Within r²SCAN, A15 iron is found to have a volume of 12.0 Å³ per atom. In experiments on Fe (Im-3m), the volume is 11.64 Å³/atom (10 K, diffraction).
ZrN(100) on a NbAs(001) substrate was studied in r2SCAN+rVV10, where its shortest distance across equals 2.29 Å.
Within r2SCAN+rVV10 with HSE06 band edges, S(Hg) in cinnabar (mercuric sulfide) (at the allowed chemical potentials that minimize its formation energy) (remark: further charges may be stable) is found to have a formation energy with Fermi level in mid gap of 1.29 eV.
TaRu2 in P63/mmc was studied in PET-OMat-S (machine-learned potential), where its lowest optical phonon at the zone centre (negative if imaginary) equals -39.77 cm⁻¹.
Within r2SCAN+rVV10, ordered SnS₁.₅Te₀.₅ in Pmn2₁, #31 is found to have a density of states within about 0.4 eV of the Fermi level of 0.095 states/eV per atom.
Holes in Sn6SiO8 in F-43m was studied in r2SCAN with spin–orbit coupling, where its Seebeck coefficient at 300 K (doping 1e+18 per cm³) equals 700 μV/K, its Seebeck coefficient at 300 K (doping 1e+19 per cm³) equals 502 μV/K, its Seebeck coefficient at 300 K (doping 1e+20 per cm³) equals 304 μV/K and its Seebeck coefficient at 300 K (doping 1e+21 per cm³) equals 110 μV/K.
cadmium cyanamide in R3̄m, #166 was studied in HSE, where its computed least direct gap equals 3.75 eV and its computed band gap with spin-orbit coupling equals 3.62 eV.
the Er-Ni-Ga compound Er₃Ni₆Ga₂ in Im3̄m, #229 was studied in r²SCAN, where its shear modulus equals 61.2 GPa, its Young's modulus equals 156 GPa, its Poisson ratio equals 0.28, its density equals 9.78 g/cm³, its hydrostatic bulk modulus equals 116 GPa and its universal anisotropy index equals 0.33.
NbCoSi in P4/nmm was studied in r²SCAN, where its field gradient Vzz (Nb) equals -3.57 ×10²¹ V/m², its field gradient's asymmetry (Nb) equals 0.00, its quadrupole coupling size (Nb) equals 27.6 MHz, its highest NQR line (Nb) equals 4.60 MHz, its field gradient Vzz (Co) equals 1.38 ×10²¹ V/m² and its field gradient's asymmetry (Co) equals 0.00.
Within r2SCAN+rVV10 and HSE06, rubidium cobalt selenide (Rb₂CoSe₂) in Ibam, #72 is found to have a highest polar longitudinal frequency of 247 cm-1.
Within r²SCAN, barium palladium copper antimonide (BaPdCuSb₂) in P4/nmm, #129 is found to have an electrons per atom (filled shells, Sb 5s) of 1.7, a band centre from the Fermi level (filled shells, Sb 5s) of -9.39 eV, an electrons per atom (filled shells, Sb 5p) of 3.9 and a band centre from the Fermi level (filled shells, Sb 5p) of -2.92 eV.
Within PET-OMat-S (machine-learned potential), mercury scandium selenide (HgSc₂Se₄) in P4̄2m, #111 (at the lattice parameters of HgGa₂Se₄) is found to have a lowest optical phonon at the zone centre (negative if imaginary) of 16.43 cm⁻¹.
Within r2SCAN with HSE06 band edges, Mg(Cu) in Cu₂HfSTe₂ in C2/m, #12 (Wyckoff 4i, x = 0.05, y = 0, z = 0.14, growth conditions giving the defect its lowest formation energy) is found to have a formation energy with Fermi level at valence band top (charge +1) of 0.67 eV and a formation energy with Fermi level at valence band top (charge 0) of 1.04 eV.
Within HSE, Ra3SrV2W2O12 in R-3 is found to have a computed band gap of 1.53 eV.
Within r2SCAN+rVV10, C₈H₂₄O₁₂Si₈ in R3̄, #148 is found to have an electron density of states mass of 0.57 m_e, an effective density of conduction states at 300 K of 1.1e+19 per cm³, a distance to the next conduction band of 1.55 eV, a hole density of states mass of 15 m_e, an effective density of valence states at 300 K of 1.5e+21 per cm³ and a distance to the next valence band of 0.43 eV.
F₄KSb in Pmmn, #59 was studied in HSE, where its computed least direct gap equals 5.74 eV, its computed band gap with spin-orbit coupling equals 5.63 eV and its computed least direct gap with spin-orbit coupling equals 5.70 eV.
Within r²SCAN, As₃MgNi₆P in P6̄m2, #187 is found to have an interband ε2 (3 eV) of 12 and an interband ε2 (5 eV) of 8.2.
Ag₂P₂S₁₁Ti₂ (101) in Pnma, #62 (2 S termination above AgS, from the bulk band edges) was studied in HSE, where its surface electron affinity equals 4.69 eV.
the Hg₀.₅₆₂₅Cd₀.₄₃₇₅S₀.₇₅Se₀.₂₅–CdS heterointerface (substrate: InP(001)) was studied in HSE06 with spin–orbit coupling, where its electron barrier from the first layer into the second equals 0.701 eV, its hole barrier from the first layer into the second equals 0.531 eV, its computed first layer's gap equals 0.860 eV and its computed second layer's gap equals 2.09 eV.
Within r²SCAN, neutral Va(Pd) (site 2 of 4) in Ta-V-Pd compound Ta₂VPd₉ in P4/mmm, #123 (24-atom simulation cell) (remark: not the ground state) is found to have a spin polarisation near the Fermi level of 29.65 %, a net spin moment of the cell of 6.104 μB and a largest spin moment on one atom of 2.424 μB.
barium strontium scandium selenide (BaSrSc₂Se₆) in Cm, #8 (at the lattice parameters of BaSrSc₂Te₆) was studied in GGA-PBEsol, where its lowest optical phonon at the zone centre (negative if imaginary) equals -56.01 cm⁻¹, its mean electronic relative permittivity equals 6.142 and its long-wavelength refractive index (mean over directions) equals 2.478.
MnRh2Al3 in P4/mmm was studied in r²SCAN, where its colour CIELAB (L*) equals 75, its colour CIELAB (a*) equals 0.00, its colour CIELAB (b*) equals 3 and its colour CIELAB (C*) equals 3.
BrGa₃Na₄O₁₂Si₃ in P4̄3n, #218 (at a temperature of 600 K) was studied in r²SCAN, where its cubic forces at classical thermal displacements percent of harmonic equals 22, its four phonon percent of heat carrying phonons scattering equals 25 and its tunnelling percent of conductivity equals 33.
Within r2SCAN+U shifted to the HSE06 gap, magnesium cobalt fluoride (MgCoF₄) in I4̄2m, #121 is found to have an onset of direct absorption at 1 per μm of 5.55 eV, a computed onset above band gap of 0.05 eV, an onset of direct absorption at 10 per μm of 6.56 eV, a direct absorption at 589 nm of 0.00 per μm and an efficiency of an ideal solar cell 0.5 μm thick by direct absorption of 0.0 %.